Simulation summary

With r2SCAN, we obtain for orthorhombic MgGeO₃ (magnesium metagermanate) [Pbca] (remark: without LO-TO splitting) a highest zone-center phonon frequency of 920 cm⁻¹. As measured, MgGeO3 (Pbca) has a highest zone-centre phonon of 903 cm⁻¹ (powder, micro-Raman spectroscopy).

With LDA, we obtain for rutile germanium oxide (remark: without LO-TO splitting) a highest zone-center phonon frequency of 840 cm⁻¹. As measured, it has a highest zone-centre phonon of 870 cm⁻¹ (rutile, single crystal, B2g, Raman).

With r2SCAN, we obtain for cubic Ti₃SnO₈ [P4̄3m] (lattice parameters set to Zr₃SnO₈ values) (remark: without LO-TO splitting) a highest zone-center phonon frequency of 672 cm⁻¹.

With PBEsol, we obtain for Nb4N5 [I4/m] (remark: without LO-TO splitting) a highest zone-center phonon frequency of 669 cm⁻¹.

With SevenNet-l3i5 (machine-learned potential), we obtain for rhombohedral SrSnF₆ [R3̄] (remark: without LO-TO splitting) a highest zone-center phonon frequency of 557 cm⁻¹.

Calculations on monoclinic CaHfSiO₅ [C2/c] with r2SCAN (remark: has imaginary modes; without LO-TO splitting) yield a highest zone-center phonon frequency of 982 cm⁻¹.

With r2SCAN, we obtain for orthorhombic Y₂AlSi₂ [Immm] (ε_biax = +1% in the (001) plane) (remark: without LO-TO splitting) a highest zone-center phonon frequency of 352 cm⁻¹.

With r2SCAN, we obtain for hexagonal NbMnSi [P6̄2m] (remark: without LO-TO splitting) a highest zone-center phonon frequency of 438 cm⁻¹.

With PET-OMat-S (machine-learned potential), we obtain for Zr3Bi [P63/mmc] (remark: without LO-TO splitting) a highest zone-center phonon frequency of 183 cm⁻¹.

Calculations on monoclinic K₃BAs₂ [C2/c] with r2SCAN+rVV10 (remark: without LO-TO splitting) yield a highest zone-center phonon frequency of 1000 cm⁻¹.

Calculations on CdI2-type hafnium(IV) selenide (under an applied pressure of 1 GPa) with LDA (remark: without LO-TO splitting) yield a highest zone-center phonon frequency of 225 cm⁻¹.

With r2SCAN, we obtain for trigonal SrAgIrF₆ [P3̄1c] (remark: has imaginary modes; without LO-TO splitting) a highest zone-center phonon frequency of 535 cm⁻¹.

With r2SCAN+rVV10, we obtain for triclinic CdCON₂H₄Cl₂ [P1̄] (remark: without LO-TO splitting) a highest zone-center phonon frequency of 3621 cm⁻¹.

With PBEsol, we obtain for trigonal CsNa₂ScP₂O₈ [P3̄m1] (remark: without LO-TO splitting) a highest zone-center phonon frequency of 1154 cm⁻¹.

With PET-OMAD-S (machine-learned potential), we obtain for hexagonal Y₃Pd₃Ag₂ [P6₃/mcm] (remark: without LO-TO splitting) a highest zone-center phonon frequency of 179 cm⁻¹.

Calculations on Na2PbP2O7 [P-1] with r2SCAN (remark: without LO-TO splitting) yield a highest zone-center phonon frequency of 1168 cm⁻¹.

With PET-MAD-S 1.6 (machine-learned potential), we obtain for cubic TaRh₃B [Pm3̄m] (remark: without LO-TO splitting) a highest zone-center phonon frequency of 602 cm⁻¹.

Calculations on CaWO4 [I41/a] with PBEsol (remark: without LO-TO splitting) yield a highest zone-center phonon frequency of 906 cm⁻¹. Measurements on it find a highest zone-centre phonon of 910 cm⁻¹ (spontaneous Raman).

Calculations on orthorhombic TiNb₅ [Cmmm] with HSE03 (remark: without LO-TO splitting) yield a highest zone-center phonon frequency of 223 cm⁻¹.

With r2SCAN+D4, we obtain for strontium hexaferrite (SrFe₁₂O₁₉) (remark: without LO-TO splitting) a highest zone-center phonon frequency of 705 cm⁻¹. In experiments on SrFe12O19 (hexagonal M-type hexaferrite, P63/mmc), the highest zone-centre phonon is 734 cm⁻¹ (film, 300 K, Raman).

Calculations on CsNaCdSnS4 [I-4] with HSE06 (remark: without LO-TO splitting) yield a highest zone-center phonon frequency of 353 cm⁻¹.

Calculations on rhombohedral Mg₃Zr₂ [R3̄m] (ε_biax = +3% in the (0001) plane) with HSE06 (remark: without LO-TO splitting) yield a highest zone-center phonon frequency of 239 cm⁻¹.

Calculations on ordered Hf₀.₅Zr₀.₅O₂ [P4̄m2] (ε_biax = -1.2% in the (001) plane) with PBEsol (remark: without LO-TO splitting) yield a highest zone-center phonon frequency of 681 cm⁻¹.

Calculations on Ba2ScMoO6 [Fm-3m] with MACE-MPA-0 (machine-learned potential) (remark: without LO-TO splitting) yield a highest zone-center phonon frequency of 711 cm⁻¹.

Calculations on hexagonal Ba₃Mn₂TiO₉ [P6₃/mmc] with r2SCAN+U (remark: without LO-TO splitting) yield a highest zone-center phonon frequency of 745 cm⁻¹.

With PBEsol, we obtain for β-magnesium pyrovanadate (ε_biax = -2% in the (010) plane) (remark: without LO-TO splitting) a highest zone-center phonon frequency of 1035 cm⁻¹.

With HSE06+D3(BJ), we obtain for rhombohedral LaBr₂I [R3̄m] (remark: without LO-TO splitting) a highest zone-center phonon frequency of 184 cm⁻¹.

Calculations on tetragonal Ba₂CuH₆ [I4/mmm] with SevenNet-0 (machine-learned potential) (remark: without LO-TO splitting) yield a highest zone-center phonon frequency of 1367 cm⁻¹.

Calculations on Sr2AgCuS2F2 [P-4m2] with PBEsol (remark: without LO-TO splitting) yield a highest zone-center phonon frequency of 312 cm⁻¹.

Calculations on yuanjiangite (AuSn) (ε_biax = +1.2% in the (0001) plane) with PET-OMat-S (machine-learned potential) (remark: without LO-TO splitting) yield a highest zone-center phonon frequency of 160 cm⁻¹.

Calculations on monoclinic Co₂Pd₂Ni₃ [C2/m] with PET-OMat-S (machine-learned potential) (remark: without LO-TO splitting) yield a highest zone-center phonon frequency of 251 cm⁻¹.

With r2SCAN, we obtain for rhombohedral PdCaF₆ [R3̄] (remark: without LO-TO splitting) a highest zone-center phonon frequency of 593 cm⁻¹.